First-principles data

r2SCAN+rVV10 run on C34H18O20Sr5 in P-1, No. 2 finished: bulk modulus = 24 GPa
r2SCAN+rVV10 run on HfZr4O in C2/c, No. 15 finished: bulk modulus = 126 GPa
r²SCAN run on Li4NiPdCu2H12 in R-3m finished: bulk modulus = 81 GPa
HSE run on RbCO3 in R-3c, No. 167 finished: bulk modulus = 14 GPa
r2SCAN+rVV10 run on Hg2P2Se6 in C2/c, No. 15 finished: bulk modulus = 26 GPa; vs expt.: bulk modulus 29.7 GPa (synchrotron powder XRD in a diamond anvil cell at room temperature)
r²SCAN run on Zr3Pd3ZnIn2 in Amm2, No. 38 finished: bulk modulus = 134 GPa
PET-OMat-S (machine-learned potential) run on LiSr2LaSe4 in P2/m, No. 10 finished: bulk modulus = 41 GPa
r2SCAN+U+rVV10 run on ilmenite-type ZnTiO3 in R-3, No. 148 finished: bulk modulus = 199 GPa
AM05 run on TmPO4 in I41/amd finished: bulk modulus = 152 GPa; vs expt.: bulk modulus 135 GPa (zircon, high-pressure powder XRD)
r2SCAN+rVV10 run on Zn2TeSe in P-4m2, No. 115 finished: bulk modulus = 59 GPa
PET-OMat-S+D3(BJ) (machine-learned potential) run on ScInSb2Se6 in Pm, No. 6 finished: bulk modulus = 36 GPa
r²SCAN run on Au3Hg7 in Im-3m, No. 229 finished: bulk modulus = 57 GPa
r²SCAN run on Ni3S2 in Cmcm, No. 63 finished: bulk modulus = 138 GPa
r²SCAN run on La8FeNi2 in C2/m, No. 12 finished: bulk modulus = 25 GPa
r2SCAN+rVV10 run on Ba3SrAu2 in C2/m, No. 12 finished: bulk modulus = 14 GPa
HSE run on LiZrIrSi in F-43m finished: bulk modulus = 177 GPa
r²SCAN run on CaGa2O4 in Pbcm, No. 57 finished: bulk modulus = 86 GPa
GGA-PBEsol run on BaHSeI in P63mc finished: bulk modulus = 17 GPa
r²SCAN run on TbFe2Ge2 in I4/mmm, No. 139 finished: bulk modulus = 115 GPa
MS2 run on ZnGa2O4 spinel finished: bulk modulus = 189 GPa; vs expt.: bulk modulus 233 GPa (spinel)
GGA-PBEsol run on TiTaCo6 in Fm-3m, No. 225 finished: bulk modulus = 258 GPa
r²SCAN run on Zr2GePS2 in P-4m2 finished: bulk modulus = 126 GPa
r²SCAN run on PaO(AsO4) in C2/c, No. 15 finished: bulk modulus = 39 GPa
r2SCAN+rVV10 run on BaSrCuGe in R3m, No. 160 finished: bulk modulus = 20 GPa